Computed values

r2SCAN+rVV10 run on C15 ThRu2, spin polarisation off finished: formation energy = -0.30 eV/atom; vs lab value: ThRu2 (Fd-3m): formation enthalpy = -86.69 kJ/mol, or -0.2995 eV/atom (high-temperature direct synthesis calorimetry)
r2SCAN meta-GGA run on NpTcB4 in Cmmm, no. 65 finished: formation energy = -0.62 eV/atom
r2SCAN meta-GGA run on Pb5Hg2Pd4Se5 in P4/mmm finished: formation energy = -0.39 eV/atom
r2SCAN+U run on vanadium ferrite in C2/m, no. 12 finished: formation energy = -1.88 eV/atom